Calculated properties

* Pb2FeTaO6 (space group P4/mmm), -1.2% biaxial strain in the (110) plane: r²SCAN (remark: not the ground state) electronic DOS in a window of about ±0.2 eV centered on the Fermi energy 0.102 states/eV per atom, spin polarisation near the Fermi level -59.58 %, largest atomic spin magnetic moment 4.075 μ_B, total energy per atom referenced to zero strain 3.919 meV atom⁻¹, average in-plane normal stress (+ tensile, − compressive) -3.859 GPa [observed: unstrained Pb2FeTaO6 (alloy, R3m): ordered moment = 3.08 μB (for Fe, 10 K, neutron powder diffraction)]
* Ba2AgAu3Sb4 (space group No. 115): r2SCAN+rVV10 density of states at the Fermi level 0.38 per eV per atom
* tetragonal magnesium silicon arsenide (001)/cubic silicon(100) junction, fit 3: r2SCAN+rVV10 (remark: this method missed its lab check) valence band lineup (film measured from the substrate) -0.55 eV, conduction band lineup (film measured from the substrate) 0.15 eV
* 2H-tantalum ditelluride: PET-MAD-S 1.6 (machine-learned potential) (remark: doubtful: it includes the strain energy of another functional's geometry) relative energy (octahedral 1T polymorph taken as zero) -11.07 meV atom⁻¹